DFT results

## zinc blende Ge0.5Si0.5
PBEsol, fully quasi-harmonic results
average linear CTE at 300 K from full quasi-harmonic PBEsol calculations: 4.3 10⁻⁶/K

## Al4TbCa (No. 216)
BEEF-vdW results
remark: 4f moments left out
total magnetic moment per atom: 0.0 μB per atom

## MgGeO4H2 (No. 6)
DFT-r2SCAN results
ρ: 4.30 g/cm3
signed distance to the hull of all other phases (positive above): 32 meV atom⁻¹
atomisation energy per atom: 4.54 eV atom⁻¹

## GaZn3YBaO7 (No. 186)
r2SCAN+rVV10 results
ρ: 5.66 g/cm3
signed distance to the hull of all other phases (positive above): -15 meV atom⁻¹
atomisation energy per atom: 5.11 eV atom⁻¹

## La2NiMnO6 (lanthanum nickel manganite) (No. 194)
r2SCAN+rVV10 results
cell volume per atom: 12 Å³ per atom

## NbHfC2 (No. 123)
DFT-r2SCAN results
bulk modulus B0: 278 GPa

## AlNaK2H6 (No. 225)
a calculation of effective masses (r2SCAN on HSE06's structure, without spin-orbit coupling) results
splitting between the spin-up and spin-down valence band maxima: 0.00 eV
larger of mean me* and mean mh* at the r²SCAN level: 1.08 mₑ

## orthorhombic zinc silicon nitride (No. 33), biaxially strained by -2% in the (010) plane
PET-MAD-S 1.6 (machine-learned potential) results
ΔE vs. the undeformed cell: 10.19 meV atom⁻¹
mean in-plane normal stress in the tension-positive convention: -8.077 GPa

## MnLi4O3 (No. 44)
DFT-r2SCAN results
formation energy per atom: -1.8 eV atom⁻¹

## SnK2Se2 (No. 62)
DFT-r2SCAN results
ρ: 3.41 g/cm3
signed distance to the hull of all other phases (positive above): 29 meV atom⁻¹
atomisation energy per atom: 3.08 eV atom⁻¹

## Be4LaKN4 (No. 124)
DFT-HSE06 results
calculated energy band gap: 2.9 eV

## Zn2MgN2 (No. 164)
DFT-HSE06 results
cell volume per atom: 11 Å³ per atom

## Tl2(OH)Cl (P21/m)
r2SCAN+rVV10 results
layer exfoliation energy: 20.6 meV/Å^2
single-layer E_vac − E_VBM (E_vac − EF for a metal): 5.76 eV
areal magnetization of an isolated monolayer: 0 μB per nm²
calculated ΔE (lowest direct gap − fundamental gap, free-standing 1L): 0.11 eV
calculated bandgap difference ΔEg (isolated layer minus bulk crystal): 0.77 eV

## Na2CrO4 (sodium chromate) (No. 63)
DFT-r2SCAN results
shear modulus G: 22.2 GPa
Young's modulus of elasticity: 57 GPa

## Cs2CeCl6 (cesium hexachlorocerate(IV)) (No. 225)
DFT-PBE results
cell volume per atom: 37 Å³ per atom
experiment: Cs2CeCl6 (P-3m1): volume 32.48 Å³/atom (diffraction)

## 3R-molybdenum disulfide
LDA (VWN) results
me*: 0.59 mₑ
experiment: MoS2 (P63/mmc): electron mass 0.85 m_e (approximate, electron-doped surface layer, density of order 1e13 cm-2, ARPES)